Calculated properties

1. Bi5Ir2O12 (C2/m): GGA-PBEsol V/N 14.3 A^3/atom
2. BaSr5 (P-62m): r²SCAN V/N 57.9 A^3/atom
3. PtRhV (C2/m): r²SCAN V/N 14.1 A^3/atom
4. Sn2OBr2 (C2/m): r²SCAN+rVV10 V/N 27.3 A^3/atom
5. Tl4Hg3CdCl4 (I-42m): GGA-PBEsol V/N 28.0 A^3/atom
6. SnPtY2 (P4/mmm): r²SCAN+rVV10 V/N 23.7 A^3/atom
7. Zr12Mg3N16 (R-3m): r²SCAN V/N 12.5 A^3/atom
8. Sc2B (P4_2/mnm): r²SCAN V/N 19.6 A^3/atom
9. Hf3Zr3PtPd (R3): HSE12s+SOC V/N 20.0 A^3/atom
10. YNaCs2Br6 (P2_1/c): r²SCAN V/N 36.4 A^3/atom; vs expt.: YNaCs2Br6 (Fm-3m): volume 36.12 Å³/atom (diffraction)
11. AuCAs (P63mc): r²SCAN+rVV10 V/N 14.9 A^3/atom
12. RhPdSr2O6 (C2/m): r²SCAN V/N 12.3 A^3/atom
13. roquesite (copper indium sulfide): HSE V/N 21.5 A^3/atom; vs expt.: volume 21.20 Å³/atom (diffraction)
14. AlCaBa2Si2 (Ibam): r²SCAN V/N 29.9 A^3/atom
15. Ta4BC (P2/m): r²SCAN V/N 14.2 A^3/atom
16. barium dititanate (Pmmn): BEEF-vdW V/N 15.7 A^3/atom; vs expt.: BaTi2O5 (C2): volume 12.70 Å³/atom (293 K, diffraction)
17. niobium(III) oxide (C2/c): SevenNet-l3i5 (machine-learned potential) V/N 11.6 A^3/atom
18. HgCu2SiSe3S (Cm): r²SCAN V/N 21.6 A^3/atom
19. Pu3MgTl2O12 (C2/m): r²SCAN V/N 17.1 A^3/atom
20. SrCu6Sn2 (P4/mmm): r²SCAN V/N 17.6 A^3/atom
21. SnBiTlBr6 (P4_2nm): r²SCAN+rVV10 V/N 37.7 A^3/atom
22. Cu2Ag5 (C2/m): HSE V/N 16.2 A^3/atom
23. VSrO3F (Pnma): r²SCAN V/N 14.0 A^3/atom
24. SnHfTe4 (P3m1), m/n superlattice, m = 1, n = 1: MACE-MPA-0 (machine-learned potential) (remark: doubtful: it relaxed to a cell whose proportions differ from the given one's by over 8%) V/N 34.8 A^3/atom
25. PtCo2Ge4As2 (P2_1/c): r²SCAN V/N 16.0 A^3/atom
26. cubic perovskite SrNbO3 (Pm-3m): r²SCAN+rVV10 V/N 13.1 A^3/atom; vs expt.: SrNbO3 (Pnma): volume 13.07 Å³/atom (diffraction)
27. KTlHgCl4 (P21/m): r²SCAN+rVV10 V/N 29.7 A^3/atom
28. Hf2N3H2 (C2/m): r²SCAN+D4 V/N 9.8 A^3/atom
29. Au4GeBi2S (I4/mmm): HISS V/N 21.4 A^3/atom
30. AuMgO2 (Cmmm): r²SCAN V/N 12.0 A^3/atom
31. Al2NiRu (P4/mmm): GGA-PBEsol V/N 12.5 A^3/atom
32. C40 molybdenum disilicide: MS0 V/N 13.3 A^3/atom; vs expt.: MoSi2 (I4/mmm): volume 13.42 Å³/atom (diffraction)